Nb2RuMo (space group P4/mmm) / PBEsol+DMFT / Sommerfeld coefficient γ: 4.064 mJ/(mol K²)
Ta2FeNi9 (space group P4/mmm) / r²SCAN / energy above the ground-state hull: 70 meV atom⁻¹ / cohesive energy (E_coh): 5.41 eV/atom / density of states at the Fermi level: 0.71 per eV per atom / γ_band: 20.2 mJ/(mol K²) / calculated density: 11.22 g/cc / ΔH_f (incl. SOC): -0.205 eV/atom
Ca4YScN4 (space group P-3m1), at: M / r²SCAN+rVV10, harmonic / high-to-low edge ratio of the lowest-lying vibrational band gap at the r2SCAN level (1 if no gap opens): 1 / phonon zero-point energy computed with the r2SCAN functional: 52.5 meV atom⁻¹ / DFT (r2SCAN) vibrational entropy at T = 298 K: 227 J/(mol K) / lowest phonon frequency at the M point (r2SCAN, negative if imaginary): 49 cm^-1
spinel Lu2CdSe4 / r²SCAN+rVV10, harmonic / high-to-low edge ratio of the lowest-lying vibrational band gap at the r2SCAN level (1 if no gap opens): 1.1 / phonon zero-point energy computed with the r2SCAN functional: 23.5 meV atom⁻¹ / DFT (r2SCAN) vibrational entropy at T = 298 K: 285.6 J/(mol K)
ScAuZn2 (space group F-43m) / r²SCAN / energy above the ground-state hull: 34 meV atom⁻¹ / cohesive energy (E_coh): 3.09 eV/atom / density of states at the Fermi level: 0.39 per eV per atom / γ_band: 3.68 mJ/(mol K²) / calculated density: 9.35 g/cc / ΔH_f (incl. SOC): -0.508 eV/atom
Ac3Cu2RuO9 (space group C2/m) / r²SCAN / energy above the ground-state hull: 1 meV atom⁻¹ / cohesive energy (E_coh): 5.70 eV/atom / density of states at the Fermi level: 0.16 per eV per atom / γ_band: 5.7 mJ/(mol K²) / calculated density: 9.16 g/cc / ΔH_f (incl. SOC): -2.346 eV/atom
La6YGa2 (space group C2/m) / r²SCAN / energy above the ground-state hull: 48 meV atom⁻¹ / cohesive energy (E_coh): 4.01 eV/atom / density of states at the Fermi level: 0.94 per eV per atom / γ_band: 19.89 mJ/(mol K²) / calculated density: 6.06 g/cc
a-Zr19.4Hf5Sc4.7Ta4.3O66.6 / r²SCAN+rVV10 (remark: a learned potential made the glass) / vibrational entropy at 300 K: 2.29 k_B per atom / zero point energy E_ZP: 68.7 meV atom⁻¹
commensurate CDW 1T-tantalum diselenide (TaSe2) (space group P-1) / r²SCAN+rVV10 / energy above the ground-state hull: 8 meV atom⁻¹ / cohesive energy (E_coh): 5.51 eV/atom / density of states at the Fermi level: 0.18 per eV per atom / γ_band: 1.29 mJ/(mol K²) / calculated density: 8.39 g/cc / ΔH_f (incl. SOC): -0.927 eV/atom [measured: TaSe2 (P63/mmc): Sommerfeld coefficient = 4.5 mJ/(mol K²) (with the Fermi surface partly gapped by charge-density waves, from the heat capacity); TaSe2 (α): density = 8.6 g/cm³]
HfTi2Bi (space group P4/mmm) / r²SCAN / energy above the ground-state hull: 63 meV atom⁻¹ / cohesive energy (E_coh): 4.63 eV/atom / density of states at the Fermi level: 0.95 per eV per atom / γ_band: 9.00 mJ/(mol K²) / calculated density: 10.02 g/cc / ΔH_f (incl. SOC): -0.090 eV/atom
Mg2Al17 (space group R-3m) / r²SCAN / energy above the ground-state hull: 104 meV atom⁻¹ / cohesive energy (E_coh): 3.29 eV/atom / density of states at the Fermi level: 0.39 per eV per atom / γ_band: 17.5 mJ/(mol K²) / calculated density: 2.49 g/cc
CoNiZnGe (space group F-43m), (110) surface, 6.0 Å thick / PBEsol+DMFT / Sommerfeld coefficient γ: 10.244 mJ/(mol K²)
Pd21Ge8 (space group I41/a) / r²SCAN / 50 K vibrational entropy: 145 J/(mol K) / 100 K vibrational entropy: 418 J/(mol K) / 200 K vibrational entropy: 832 J/(mol K) / 298 K vibrational entropy: 1102 J/(mol K) / 600 K vibrational entropy: 1598 J/(mol K) / 1000 K vibrational entropy: 1963 J/(mol K)
YAgAl (space group Pnma) / r²SCAN / energy above the ground-state hull: 19 meV atom⁻¹ / cohesive energy (E_coh): 3.98 eV/atom / density of states at the Fermi level: 0.51 per eV per atom / γ_band: 3.63 mJ/(mol K²) / calculated density: 5.77 g/cc
Sc2Nb4Sn3C3 (space group C2/c) / r²SCAN / energy above the ground-state hull: 4 meV atom⁻¹ / cohesive energy (E_coh): 6.17 eV/atom / density of states at the Fermi level: 0.44 per eV per atom / γ_band: 12.5 mJ/(mol K²) / calculated density: 7.24 g/cc / ΔH_f (incl. SOC): -0.632 eV/atom
Mg5Rh2ZnIn2 (space group P4/mbm) / r²SCAN / energy above the ground-state hull: 114 meV atom⁻¹ / cohesive energy (E_coh): 2.84 eV/atom / density of states at the Fermi level: 0.41 per eV per atom / γ_band: 9.7 mJ/(mol K²) / calculated density: 5.47 g/cc
Sc2AuSi3 (space group Fmmm) / r²SCAN / energy above the ground-state hull: 39 meV atom⁻¹ / cohesive energy (E_coh): 4.90 eV/atom / density of states at the Fermi level: 0.33 per eV per atom / γ_band: 4.74 mJ/(mol K²) / calculated density: 5.81 g/cc / ΔH_f (incl. SOC): -0.672 eV/atom
ScHfPdCu (space group F-43m) / r²SCAN / energy above the ground-state hull: 92 meV atom⁻¹ / cohesive energy (E_coh): 5.05 eV/atom / density of states at the Fermi level: 0.68 per eV per atom / γ_band: 6.44 mJ/(mol K²) / calculated density: 9.34 g/cc / ΔH_f (incl. SOC): -0.453 eV/atom
Y5Ga3 (space group P4/ncc) / r²SCAN / energy above the ground-state hull: 10 meV atom⁻¹ / cohesive energy (E_coh): 4.24 eV/atom / density of states at the Fermi level: 0.68 per eV per atom / γ_band: 12.88 mJ/(mol K²) / calculated density: 5.24 g/cc
Sc3MgZr4 (space group P-1) / r²SCAN / energy above the ground-state hull: 78 meV atom⁻¹ / cohesive energy (E_coh): 4.52 eV/atom / density of states at the Fermi level: 1.07 per eV per atom / γ_band: 20.24 mJ/(mol K²) / calculated density: 4.58 g/cc
Rb(NH3)2S (space group C2/c) / r²SCAN+rVV10 / energy above the ground-state hull: 57 meV atom⁻¹ / cohesive energy (E_coh): 3.22 eV/atom / density of states at the Fermi level: 0.01 per eV per atom / γ_band: 0.2 mJ/(mol K²) / calculated density: 2.08 g/cc
a-Si17.5La7.4B6.7P3.5O64.9 / r²SCAN+rVV10 (remark: a learned potential made the glass) / vibrational entropy at 300 K: 2.00 k_B per atom / zero point energy E_ZP: 99.0 meV atom⁻¹
SmRu2B2 (space group Fddd) / r²SCAN / energy above the ground-state hull: 0.0 meV atom⁻¹ / density of states at the Fermi level: 0.34 per eV per atom / γ_band: 4.00 mJ/(mol K²) / calculated density: 8.53 g/cc
Ca3Ir2Si4 (space group C2/m) / r²SCAN / energy above the ground-state hull: 68 meV atom⁻¹ / cohesive energy (E_coh): 5.12 eV/atom / density of states at the Fermi level: 0.44 per eV per atom / γ_band: 9.27 mJ/(mol K²) / calculated density: 5.82 g/cc / ΔH_f (incl. SOC): -0.762 eV/atom
Sr2RuGa2 (space group C2/m) / r²SCAN / energy above the ground-state hull: 60 meV atom⁻¹ / cohesive energy (E_coh): 3.45 eV/atom / density of states at the Fermi level: 0.67 per eV per atom / γ_band: 7.95 mJ/(mol K²) / calculated density: 5.35 g/cc
ordered Hg0.5Cd0.5Po (space group R3m) / r²SCAN+rVV10 / energy above the ground-state hull: 16 meV atom⁻¹ / cohesive energy (E_coh): 1.90 eV/atom / density of states at the Fermi level: 0.01 per eV per atom / γ_band: 0.04 mJ/(mol K²) / calculated density: 8.01 g/cc / ΔH_f (incl. SOC): -0.112 eV/atom
CaRuP (space group P4/nmm) / r²SCAN / energy above the ground-state hull: 65 meV atom⁻¹ / cohesive energy (E_coh): 4.84 eV/atom / density of states at the Fermi level: 0.68 per eV per atom / γ_band: 4.83 mJ/(mol K²) / calculated density: 5.16 g/cc
MnRh2Te2Se2 (space group C2/m) / r²SCAN / 50 K vibrational entropy: 28.0 J/(mol K) / 100 K vibrational entropy: 91.0 J/(mol K) / 200 K vibrational entropy: 189.7 J/(mol K) / 298 K vibrational entropy: 254.8 J/(mol K) / 600 K vibrational entropy: 374.5 J/(mol K) / 1000 K vibrational entropy: 462.7 J/(mol K)
CaRhSiN (space group P4/nmm) / r²SCAN / energy above the ground-state hull: 0.0 meV atom⁻¹ / cohesive energy (E_coh): 5.44 eV/atom / density of states at the Fermi level: 0.12 per eV per atom / γ_band: 1.16 mJ/(mol K²) / calculated density: 4.92 g/cc
FeCo5 (space group C2/m) / r²SCAN / energy above the ground-state hull: 3 meV atom⁻¹ / cohesive energy (E_coh): 4.79 eV/atom / density of states at the Fermi level: 0.75 per eV per atom / γ_band: 10.62 mJ/(mol K²) / calculated density: 8.72 g/cc
KTlAs2 (space group Pm) / r²SCAN+rVV10 / energy above the ground-state hull: 61 meV atom⁻¹ / cohesive energy (E_coh): 2.64 eV/atom / density of states at the Fermi level: 0.08 per eV per atom / γ_band: 0.76 mJ/(mol K²) / calculated density: 5.54 g/cc / ΔH_f (incl. SOC): -0.281 eV/atom
a-Te20.6O67.6W5.9La5.9 / r²SCAN+rVV10 (remark: a learned potential made the glass) / vibrational entropy at 300 K: 2.90 k_B per atom / zero point energy E_ZP: 63.2 meV atom⁻¹